Simulation summary

According to r2SCAN, FrAuPo (Pmma) has a r2SCAN band gap before spin-orbit correction of 1.28 eV.

According to r2SCAN, Sr2GaNbO6 (Fm-3m) has a r2SCAN band gap before spin-orbit correction of 3.81 eV. Experiment gives Sr2GaNbO6 (I4/m) a band gap of 3.8 eV (powder, diffuse reflectance).

At the r2SCAN level, Y2ZrO5 (Pnma) shows a r2SCAN band gap before spin-orbit correction of 3.70 eV.

At the r2SCAN level, RbNa2AuO2 (Pnnm) shows a r2SCAN band gap before spin-orbit correction of 2.59 eV.

At the r2SCAN level, BaSn2O3 (C2/c) shows a r2SCAN band gap before spin-orbit correction of 1.37 eV.

According to r2SCAN, Ba3SiO5 (P-43m) has a r2SCAN band gap before spin-orbit correction of 3.46 eV.

At the r2SCAN level, C9H9Cl2N3O3S (P-1) shows a r2SCAN band gap before spin-orbit correction of 4.23 eV.

At the r2SCAN level, Tl2CuInF6 (Fm-3m) shows a r2SCAN band gap before spin-orbit correction of 0.99 eV.

At the r2SCAN level, Mo3Se2S4 (P3m1) shows a r2SCAN band gap before spin-orbit correction of 0.84 eV.

At the r2SCAN level, SrMgH4 (Cmc21) shows a r2SCAN band gap before spin-orbit correction of 3.20 eV.

At the r2SCAN level, Ra2LuPaO6 (Fm-3m) shows a r2SCAN band gap before spin-orbit correction of 3.64 eV.

According to r2SCAN, CsWF7 (cesium heptafluorotungstate(VI)) (Pa-3) has a r2SCAN band gap before spin-orbit correction of 4.98 eV.